crystal	symmetry	system	theory	remark	result	expt.
C13H10N2O4	P-1	-	r2SCAN+rVV10	-	ΔH$_f$ -0.06 eV per atom	-
Co$_3$Mn$_2$Ni$_5$	P4/mmm, #123	lattice fixed to that of Mn$_2$Pt$_3$Ni$_5$	GGA-PBEsol	-	average nearest-neighbor distance ⟨d$_{NN}$⟩ 2.526 Å; average Co-site bond length (12 nearest neighbors) 2.571 Å	-
TaNb2MoS8	P-6m2	-	rev-vdW-DF2	-	ΔH$_f$ -1.15 eV per atom	-
Ag$_3$La$_2$ScSn$_4$	P-4m2, #115	-	r²SCAN	-	computed bandgap 0.00 eV	-
O$_6$PbTi$_2$	C2/m, #12	lead vacancy ($\mathrm{V_{Pb}}$), in equilibrium with the host's decomposition products	r2SCAN with HSE06 band edges	further charges may be stable	defect formation energy at mid-gap 3.07 eV	-
C$_3$Si	Pmma, #51	+4.5% biaxial strain in (001), no Poisson relaxation	GGA-PBEsol	-	energy difference ΔE with respect to the unstrained lattice 62.13 meV per atom; average in-plane stress (tensile positive) 25.39 GPa	-
BeGeO$_4$Rb$_2$	Fddd, #70	-	r²SCAN	-	electron effective mass for density of states calculations 0.45 mₑ; conduction-band effective DOS at 300 K 7.5e+18 cm⁻³; energy separation to the next conduction band 1.25 eV; m$_h$* 5.7 mₑ; density-of-states mass m$_d$* for holes 8.4 mₑ; VB effective density of states at 300 K 6.1e+20 cm⁻³	-
AlBiSe	P2$_1$/m, #11	600 K	r2SCAN+rVV10	-	50% thermal conductivity accumulation frequency 31 cm^-1; 90% thermal conductivity accumulation frequency 145 cm^-1	-
Br$_8$InLaSn$_2$	P2/m, #10	-	r2SCAN+rVV10	-	energy above hull (E$_{hull}$) 92 meV per atom; energy of cohesion 3.36 eV per atom; ρ 4.30 g/cm3; spin-orbit-corrected formation energy per atom -1.210 eV per atom	-
AgInSe$_3$Zn	I-42d, #122	-	r2SCAN+rVV10	-	elastic shear modulus 17 GPa; E-modulus 46 GPa	-
CdZnSe2	Cm	self-trapped hole	r2SCAN+rVV10	no self-trapped carrier was found	trapping energy 0.00 eV	-
AlCoHf	P-62m, #189	-	r²SCAN	-	plasma frequency 2.64 eV; root mean square (RMS) electron velocity on the Fermi surface 2.69 ×10⁵ m/s; ρ·λ 21.1 ×10⁻¹⁶ Ω m²; ω$_p$,min 2.16 eV; maximum plasma frequency 3.41 eV; ρλ product along the best axis 14.6 ×10⁻¹⁶ Ω m²	-
Th$_2$Tl	I4/mcm, #140	-	r²SCAN	-	R(450 nm) 66 %; R(550 nm) 69 %; R(633 nm) 67 %; R(650 nm) 66 %	-
SeS2	P63/mmc	-	DFT-LDA	doubtful: the gap is so narrow that the bands may be crossed or inverted	computed bandgap 0.03 eV	-
orthorhombic dicalcium silicide	-	valence-band holes	r2SCAN + SOC	The undoped crystal's own electrons and holes change the coefficient by 10 μV/K or more up to 10¹⁸ per cm³ at 600 K and up to 10¹⁹ at 900 K, and the second set's often at heavier doping and lower temperature too. Those values, of which some even have their sign reversed, hang on the gap, and on giving electrons and holes the same relaxation time. r2SCAN usually makes a gap too narrow. HSE06 gives these bands a gap of 0.71 eV	S (900 K, doping 1e+18 cm⁻³) -110 μV/K; S (900 K, doping 1e+19 cm⁻³) 283 μV/K; S (900 K, doping 1e+20 cm⁻³) 241 μV/K; S (900 K, doping 1e+21 cm⁻³) 100 μV/K	-
MnCo	Pm-3m	+3% uniaxial strain along [001]	WC	-	electronic density of states near the Fermi level (within about 0.2 eV) 0.905 states/eV per atom; average Fermi velocity 3.139 10⁵ m/s; spin polarisation near the Fermi level 81.29 %; maximum spin magnetic moment on a single atom 2.698 μ_B	-
CdGaSbSe	R3m, #160	-	HSE06 + SOC	-	S$_{undoped}$(600 K) with DOS scattering -598 μV/K; S$_{undoped}$(900 K) with DOS scattering -414 μV/K	-
As$_4$La$_2$Rh$_3$Sc	P-4m2, #115	-	r²SCAN	-	average Bader charge of La 1.59 e; average Bader charge of Sc 1.54 e; average Bader charge of Rh -0.65 e; average Bader charge of As -0.69 e	-
AgFeO$_4$	P-1, #2	-	r2SCAN+U	-	average Bader charge of Ag 1.13 e; average Bader charge of Fe 1.93 e; average Bader charge of O -0.76 e	-
Hf$_2$InPt$_2$Sb	I-42d, #122	electron carriers	r2SCAN + SOC	The undoped crystal's own electrons and holes change the coefficient by 10 μV/K or more up to 10¹⁸ per cm³ at 900 K, and the second set's often at heavier doping and lower temperature too. Those values hang on the gap, and on giving electrons and holes the same relaxation time. HSE06 gives these bands a gap of 1.10 eV	S (300 K, doping 1e+18 cm⁻³) -587 μV/K; S (300 K, doping 1e+19 cm⁻³) -390 μV/K; S (300 K, doping 1e+20 cm⁻³) -200 μV/K; S (300 K, doping 1e+21 cm⁻³) -52 μV/K	-
C$_2$CaO$_6$V	R-3, #148	-	r2SCAN+U	-	saturation magnetisation μ_0M_s 0.32 T	-
Sc2ZrAl6	P6/mmm	-	GGA-PBEsol	-	frequency of the lowest Γ-point optical mode (negative values denote imaginary frequencies) 140.3 cm^-1; basal-plane resistivity due to electron-phonon scattering at 300 K 31.59 uOhm cm; e-ph resistivity at 300 K (I ∥ c) 7.656 uOhm cm; electron-phonon coupling constant λ 0.215; conduction-electron mean free path at 300 K 11.23 nm	-
MnNa$_2$Rh$_2$Se$_6$	C2/m, #12	-	HSE	-	computed E$_g$ (direct) 0.81 eV	-
Mg$_3$SSe$_2$	Cc, #9	thulium dopant on a magnesium site ($\mathrm{Tm_{Mg}}$), 4a site at x = 0, y = 0.08, z = 0, growth conditions giving the lowest defect formation energy	r2SCAN+rVV10 with HSE06 band edges	further charges may be stable	defect formation energy at mid-gap 0.15 eV	-
Cd$_2$Te$_3$Zn	Cc, #9	-	r2SCAN+rVV10	-	second-order elastic constant C$_{44}$ 14.7 GPa; second-order elastic constant C$_{55}$ 14.4 GPa; second-order elastic constant C$_{66}$ 18.9 GPa; second-order elastic constant C$_{15}$ 6.5 GPa; second-order elastic constant C$_{25}$ -6.0 GPa; second-order elastic constant C$_{35}$ 0.2 GPa	-
Br$_7$H$_{18}$N$_6$Ru$_2$Zn	P2$_1$/m, #11	-	r2SCAN+rVV10	-	d$_{NN}$(N–H) 1.02 Å; d$_{NN}$(Ru–N) 2.09 Å; d$_{NN}$(Zn–Br) 2.39 Å; d$_{NN}$(Ru–Br) 2.54 Å	-
Cu$_4$Hf$_3$Si$_4$	Immm, #71	(100) facet, Cu4Hf3Si4-terminated, with Cu4Hf3Si4 beneath	r²SCAN	-	tensile surface stress τ averaged over in-plane directions 2.4 N/m	-
holmium manganite (HoMnO$_3$)	P6$_3$cm, #185	-	vdW-DF3-opt2	-	average volume per atom 12.1 Å³ per atom	volume = 12.43 Å³/atom (diffraction)
ordered Hf$_{0.5}$Zr$_{0.5}$O$_2$	Pc, #7	gallium–magnesium complex ($\mathrm{Ga_{Hf}}$–$\mathrm{Mg_{Hf}}$), long-range-ordered alloy	HSE	the host may rearrange around Ga_Hf–Mg_Hf(-1); the host may rearrange around Mg_Hf(0)	pairing energy for ($\mathrm{Ga_{Hf}}$–$\mathrm{Mg_{Hf}}$)′ formed from $\mathrm{Ga_{Hf}}$′ + $\mathrm{Mg_{Hf}}^{×}$ (positive if bound) 0.66 eV	-
NTe$_3$Y$_3$	P2$_1$/c, #14	valence-band holes	r2SCAN + SOC	-	max. power factor/τ (T = 300 K) 2.7 ×10¹⁰ W/(m K² s); max. power factor/τ (T = 600 K) 7.1 ×10¹⁰ W/(m K² s); max. power factor/τ (T = 900 K) 12 ×10¹⁰ W/(m K² s)	-
Ag$_2$CaF$_8$Hf	Pmmm, #47	-	r²SCAN	-	ΔH$_f$ -3.11 eV per atom	-
MgZn3O4	P-43m	-	the study of doping limits (r2SCAN, against HSE06's band edges)	-	n-type Fermi-level limit below E$_C$ -1.67 eV; p-type pinning level E$_{pin}$ − E$_{VBM}$ 0.16 eV	-